Computed values

Ti6ZnSn (P4/mmm) (-3% strain along [001], no Poisson relaxation) was studied in r²SCAN, where its N(E) within ~0.4 eV of EF equals 1.185 states/eV per atom, its strain energy per atom equals 8.977 meV/atom and its uniaxial stress σ (positive in tension) equals -4.818 GPa.
Within r2SCAN+rVV10, a monoclinic ZrSe3(001)/tetragonal AlInP2(001) [zincblende (100)] junction is found to have a work per unit area to separate the interface into two free surfaces of 0.307 J/m^2, a shortest nearest-neighbour distance across the interface of 2.70 angstrom and an interface dipole of 0.262 eV.
LiAg4Cl5 (P3m1) was studied in r2SCAN+rVV10, where its valence-band separation Ev1 − Ev2 equals 0.00 eV.
Within r²SCAN, Zn2V2O7 (zinc pyrovanadate) (P21/c) is found to have a B0 of 107 GPa. Experimentally, Zn2V2O7 (C2/c) has a bulk modulus of 58 GPa (powder, synchrotron XRD under pressure).